formula; symmetry; case; method; remark; result; experimental value
cubic ErP; No. 225; (110) in-plane biaxial strain of +2.4%; PBEsol; "not the ground state; doubtful"; "density of electronic states g(E) within roughly 0.2 eV on either side of the Fermi level 2.954 states/eV per atom; Fermi-surface average of vF 0.813 10⁵ m/s; strain energy -22.98 meV per atom"; -
monoclinic Sc2Nb4Al3C3; No. 15; -; r2SCAN; -; "11 component of the elastic stiffness tensor in Voigt notation 289 GPa; 12 component of the elastic stiffness tensor in Voigt notation 67.1 GPa; 13 component of the elastic stiffness tensor in Voigt notation 84.1 GPa; 22 component of the elastic stiffness tensor in Voigt notation 290 GPa; 23 component of the elastic stiffness tensor in Voigt notation 81.9 GPa; 33 component of the elastic stiffness tensor in Voigt notation 283 GPa"; -
orthorhombic Y2Mn2B7C; No. 26; -; r2SCAN; -; formation enthalpy -0.58 eV atom⁻¹; -
CuAu-ordered Ga0.5Al0.5N; -; -; r2SCAN; signs depend on the cell's orientation; second-order non-linear optical coefficient d31 -2.19 pm/V; -
orthorhombic Pb2CdCl6; No. 58; -; r2SCAN+rVV10; -; "mean Bader effective charge QB of Pb 1.35 e; mean Bader effective charge QB of Cd 1.23 e; mean Bader effective charge QB of Cl -0.65 e"; -
orthorhombic AgZn6Ga2; No. 71; -; r2SCAN; -; "44 component of the elastic stiffness tensor in Voigt notation 52.6 GPa; 55 component of the elastic stiffness tensor in Voigt notation 16.5 GPa; 66 component of the elastic stiffness tensor in Voigt notation 65.6 GPa"; -
monoclinic Al7BN8; No. 8; T/K = 300; r2SCAN; -; "percentage ratio of third-order to harmonic forces under classical thermal sampling 11; percentage contribution of four-phonon processes to the scattering of heat-carrying phonons 3"; -
orthorhombic Mn6FeRu; No. 65; -; r2SCAN; -; "absorptive part of the interband relative permittivity at 3 eV 19; absorptive part of the interband relative permittivity at 5 eV 7.4"; -
monoclinic TlGeICl2; No. 8; -; r2SCAN + spin-orbit coupling; -; "valence-band spin splitting 6 meV; spin-splitting coefficient αVB 0.60 eV Å; conduction-band spin splitting 28 meV; linear spin-splitting coefficient of the conduction band 0.58 eV Å"; -
PdCoO2(0001)/copper germanium sulfide (010) stack; -; -; r2SCAN+rVV10; this method failed a lab check: work of separation; interface separation energy 2.97 J m-2; -
orthorhombic BiCuSCl2; No. 63; -; r2SCAN; -; "computed direct gap Eg^dir 0.77 eV; computed electronic band gap Eg with SOC included 0.45 eV"; band gap = 1.25 eV (orthorhombic Cmcm, powder, UV-vis-NIR diffuse reflectance), band gap = 1.44 eV (polycrystal, optical transmission)
Y3Rh2Au; P4/mmm; -; PBEsol; -; "elastic modulus C44 36.43 GPa; Poisson's ratio from the Hill-averaged bulk and shear moduli 0.384; polycrystalline longitudinal sound velocity 4.031 km s⁻¹; shear sound speed (polycrystalline) 1.750 km s⁻¹; Debye temperature from elastic constants 215.4 K"; -